DFT results

amorphous TeSe by r²SCAN+rVV10 (remark: a learned potential made the glass) → vibrational entropy at 300 K 5.85 k_B per atom, zero-point energy 19.4 meV/atom
ScTi5 (P-62m) by DFT-r2SCAN → energy above hull 49 meV/atom, cohesive energy 4.53 eV/atom, states at Fermi level 0.80 per eV per atom, unenhanced Sommerfeld coefficient 11.34 mJ/(mol K²), density 4.30 g/cm³
Sr2HfSnO6 (P21/c) by DFT-r2SCAN → vibrational entropy (50 K) 16 J/(mol K), vibrational entropy (100 K) 62 J/(mol K), vibrational entropy (200 K) 156 J/(mol K), vibrational entropy (298 K) 230 J/(mol K), vibrational entropy (600 K) 385 J/(mol K), vibrational entropy (1000 K) 507 J/(mol K)
gadolinium tungstate (Gd2W3O12) (P213) by harmonic phonons (r²SCAN, with PBEsol+U's Born charges) → ratio of the lowest phonon gap's upper edge to its lower (1 if there is no gap) by r2SCAN 1.32, zero-point energy by r2SCAN 66.4 meV per atom, vibrational entropy at 298 K by r2SCAN 449 J/(mol K), harmonic heat capacity at 298 K by r2SCAN 323 J/(mol K); vs lab value: Gd2W3O12 (C2/c): standard entropy = 385 J/(mol K) (298 K)
Zr4SnC2Bi (P-6m2) by DFT-r2SCAN → energy above hull 22 meV/atom, cohesive energy 6.25 eV/atom, states at Fermi level 0.44 per eV per atom, unenhanced Sommerfeld coefficient 8.32 mJ/(mol K²), density 8.05 g/cm³, formation energy with spin-orbit coupling -0.803 eV/atom
Ti9Ru15Ge8 (F-43m) by r²SCAN, harmonic, at constant volume → harmonic heat capacity at 298 K by r2SCAN 733 J/(mol K)
Y5ZrN6 (C2/m) by r²SCAN, quasi-harmonic to first order, at constant pressure, with the electrons' part, if any → heat capacity at constant pressure at 300 K by r2SCAN 251 J/(mol K)
ZrSe3 (P21/m) by r²SCAN+rVV10 → isochoric heat capacity (50 K) 33.2 J/(mol K), isochoric heat capacity (100 K) 66.4 J/(mol K), isochoric heat capacity (200 K) 88.4 J/(mol K), isochoric heat capacity (298 K) 94.4 J/(mol K), isochoric heat capacity (600 K) 98.4 J/(mol K), isochoric heat capacity (1000 K) 99.2 J/(mol K); vs lab value: heat capacity = 102 J/(mol K) (monoclinic quasi-1D ZrSe3, ceramic, 300 K, PPMS calorimetry)
6H-A Ba3NiSb2O9 by r²SCAN+U → vibrational entropy (50 K) 33 J/(mol K), vibrational entropy (100 K) 111 J/(mol K), vibrational entropy (200 K) 255 J/(mol K), vibrational entropy (298 K) 368 J/(mol K), vibrational entropy (600 K) 600 J/(mol K), vibrational entropy (1000 K) 783 J/(mol K)
Sr2AuN (Cmcm) by DFT-r2SCAN → energy above hull 3 meV/atom, cohesive energy 3.70 eV/atom, states at Fermi level 0.08 per eV per atom, unenhanced Sommerfeld coefficient 0.76 mJ/(mol K²), density 6.82 g/cm³, formation energy with spin-orbit coupling -0.730 eV/atom
Ta2VRh (Ama2) by DFT-r2SCAN → energy above hull 34 meV/atom, cohesive energy 6.84 eV/atom, states at Fermi level 0.46 per eV per atom, unenhanced Sommerfeld coefficient 4.36 mJ/(mol K²), density 13.52 g/cm³, formation energy with spin-orbit coupling -0.336 eV/atom
Rh2ZnIn (P4/mmm) by DFT-r2SCAN → energy above hull 0.0 meV/atom, cohesive energy 4.19 eV/atom, states at Fermi level 0.32 per eV per atom, unenhanced Sommerfeld coefficient 3.04 mJ/(mol K²), density 10.8 g/cm³